Simulation summary

Within r2SCAN, TiSi₃C₄ (P-4m2) is found to have a formation energy from the elements of -0.26 eV per atom.

intermetallic Mg₂MoRh₃ (P4/mmm) was studied in r2SCAN, where its resistivity × MFP, worst axis equals 9.55 ×10⁻¹⁶ Ω m².

Holes in barium niobium oxide (BaNbO₃) (P6₃/mmc) was studied in HSE06+SOC, where its thermopower at 900 K for a doping level of 1e+18 cm⁻³ equals 315 μV K⁻¹, its thermopower at 900 K for a doping level of 1e+19 cm⁻³ equals 470 μV K⁻¹, its thermopower at 900 K for a doping level of 1e+20 cm⁻³ equals 288 μV K⁻¹ and its thermopower at 900 K for a doping level of 1e+21 cm⁻³ equals 109 μV K⁻¹.

intermetallic IrPt₃ (P4/nmm) was studied in r2SCAN, where its formation energy from the elements equals 0.01 eV per atom.

Within r²SCAN+rVV10, lithium copper chloride (LiCuCl₄) (P2₁/c) is found to have an electron effective mass along a direction 3° from [001] of 1.0 mₑ, an electron mass in a direction 3° away from the perpendicular to the b–c plane of 1.3 mₑ and an electron effective mass m_e* along the b direction of 5.3 mₑ.

Ba2P6O17 (P21) was studied in r2SCAN, where its m_e* equals 0.53 mₑ.

Within PBEsol, InAl₂P₂Sb (I-4m2) (external pressure of 2 GPa) is found to have a lowest Γ-point phonon frequency excluding acoustic modes (imaginary reported as negative) of 63.70 cm-1, a direction-averaged lattice contribution to the thermal conductivity at 300 K of 24.11 W/m-K, a lattice thermal conductivity κ_⊥ (normal to c) at 300 K of 27.08 W/m-K and a mean phonon thermal conductivity κ_ph at 300 K, excluding phonon-isotope scattering of 24.33 W/m-K.

Within N12, palladium lead fluoride (PdPbF₆) (R-3m) (remark: doubtful) is found to have a m_h* (harmonic average over directions) of 2.520 mₑ.

Sr₂Ca(AsO₄)₂ (R-3m) was studied in r2SCAN, where its number of electrons in occupied 4s states per As atom equals 0.5, its occupied As 4s band center relative to the valence band maximum equals -7.49 eV, its number of electrons in occupied 4p states per As atom equals 1.2, its occupied As 4p band center relative to the valence band maximum equals -4.08 eV, its number of electrons in occupied 2p states per O atom equals 5.1 and its occupied O 2p band center relative to the valence band maximum equals -1.79 eV.

Ag₁₆Sn₇MoSe₈S₁₅Cl (P1) was studied in HSE06, where its calculated band gap equals 0.47 eV.

intermetallic Ba₂CuAu₃ (Fmmm) was studied in r2SCAN, where its average QTAIM atomic volume of Ba equals 26.7 Å^3, its average QTAIM atomic volume of Cu equals 20.3 Å^3 and its average QTAIM atomic volume of Au equals 30.5 Å^3.

Measurements on Ni2MnGa (Fm-3m) find a formation enthalpy of -119.2 kJ/mol, or -0.3089 eV/atom (298 K, direct reaction calorimetry). Ni2MnGa (Fm-3m) was studied in r2SCAN, where its formation energy from the elements equals -0.38 eV per atom.

hafnium titanium molybdenum silicide (HfTiMo₂Si₄) (Pmm2) (external pressure of 1.5 GPa) was studied in r2SCAN, where its unit cell dimension a equals 3.172 angstrom, its b lattice parameter equals 7.886 angstrom, its lattice constant c equals 4.869 angstrom, its volumetric mass density equals 7.235 g cm⁻³, its mean NN distance equals 2.579 angstrom and its shortest Hf–X distance (X in the first shell) equals 2.683 angstrom.

Within r2SCAN, lanthanum zirconium selenide (La₂ZrSe₅) (Pnma) is found to have a shear modulus G of 32 GPa and a Young modulus of 84 GPa.

Within PBEsol+SOC, ZrPd (P4/nmm) is found to have a near-Fermi-level density of states (DOS, window half-width ≈ 0.2 eV) of 0.841 states/eV per atom.

Within r2SCAN, intermetallic ScHfPt₆ (P6₃/mmc) is found to have a shear modulus G of 97 GPa and a Young modulus of 256 GPa.

Within r2SCAN, intermetallic SrMg₂Au₂ (P4/mmm) is found to have a cell volume per atom of 23.7 Å³ per atom.

Within r2SCAN, scandium zirconium oxide (ScZr₉O₂₀) (P1) is found to have a net magnetic moment μ of 0.03 μB/atom.

Within r²SCAN+rVV10, C14H12O5S (P-1) is found to have a calculated minimum direct energy gap of 3.22 eV.

C₁₀H₄F₂ (P2₁/c) was studied in HSE06, where its calculated minimum direct energy gap equals 3.68 eV and its bandgap calculated with spin–orbit coupling (SOC) equals 3.68 eV.

Fᵢ-Si_In in bixbyite indium oxide (Ia-3) was studied in HSE06 (remark: the host may rearrange around Si_In–F_i(+1); Si_In–F_i(0) is lower with its parts further apart; Si_In–F_i can rearrange into a lower defect), where its transition level ε(0/+) measured from the VBM equals 1.47 eV and its donor ionization energy (0/+) equals 1.14 eV.

CsTl4Cl5 (Immm) was studied in r²SCAN+rVV10, where its formation energy from the elements equals -1.39 eV per atom.

Within r2SCAN, intermetallic YHfCu₆ (Pmm2) is found to have a ħω_p of 3.91 eV, a r.m.s. Fermi speed of 4.14 ×10⁵ m/s, a product of resistivity and mean free path of 14.8 ×10⁻¹⁶ Ω m², a ħω_p,min of 3.42 eV, a max. plasma freq. of 4.39 eV and a resistivity–mean free path product along the best axis of 12.0 ×10⁻¹⁶ Ω m².

MgZr5Sn3 (P63/mcm) was studied in r2SCAN, where its net magnetization equals 0.024 T and its spin polarization P at the Fermi energy equals 13 %.

Within WC, K₄Na₂PBi (P-6m2) is found to have a formation energy from the elements of -0.40 eV per atom.

Within r2SCAN, Al₂B₃N₅ (Imm2) is found to have a unit cell dimension a of 2.759 angstrom, a b lattice parameter of 13.72 angstrom, a lattice constant c of 4.001 angstrom, a volumetric mass density of 3.429 g cm⁻³, a mean NN distance of 1.638 angstrom and a shortest N–X distance (X in the first shell) of 1.580 angstrom.

Holes in aluminum iodate (P6₃) was studied in r²SCAN+SOC (remark: The holes are so heavy that they may hop rather than move in bands, which the calculation assumes), where its thermopower at 900 K for a doping level of 1e+18 cm⁻³ equals 840 μV K⁻¹, its thermopower at 900 K for a doping level of 1e+19 cm⁻³ equals 642 μV K⁻¹, its thermopower at 900 K for a doping level of 1e+20 cm⁻³ equals 444 μV K⁻¹ and its thermopower at 900 K for a doping level of 1e+21 cm⁻³ equals 246 μV K⁻¹.

Within PBEsol, Hf4AuZnC2 (P-6m2) is found to have a formation energy from the elements of -0.66 eV per atom.

MnNi12Si3 (P4/mmm) was studied in r2SCAN, where its first-neighbor distance r(Ni–Si) equals 2.42 angstrom, its shortest Ni–Ni distance equals 2.44 angstrom and its first-neighbor distance r(Mn–Ni) equals 2.47 angstrom.

Interstitial C in amorphous SrTiO3 was studied in HSE06 (remark: this method failed its lab check; a learned potential made the glass), where its σ[ε(+4/+2)] over sites, level referenced to the VBM equals 0.35 eV, its σ[ε(+2/0)] over sites, level referenced to the VBM equals 0.16 eV, its σ[ε(0/-2)] over sites, level referenced to the VBM equals 0.29 eV, its σ[ε(+2/-1)] over sites, level referenced to the VBM equals 0.14 eV and its σ[ε(+1/-2)] over sites, level referenced to the VBM equals 0.24 eV.

Measurements on GeAsSe (orthorhombic) find a density of 5.03 g/cm³ (calculated from X-ray cell). Within r²SCAN+rVV10, GeAsSe (P222₁) is found to have a volumetric mass density of 4.81 g cm⁻³, an energy above the convex hull of competing phases of 7 meV atom⁻¹ and a cohesive energy per atom of 3.47 eV per atom.

Within r2SCAN, ScNiRh4Ga2 (P4/mmm) is found to have a scandium 3d density of states at the Fermi energy per eV per scandium atom of 0.10, a nickel 3d density of states at the Fermi energy per eV per nickel atom of 0.60, a rhodium 4d density of states at the Fermi energy per eV per rhodium atom of 0.29, a gallium 4s density of states at the Fermi energy per eV per gallium atom of 0.005 and a gallium 4p density of states at the Fermi energy per eV per gallium atom of 0.065.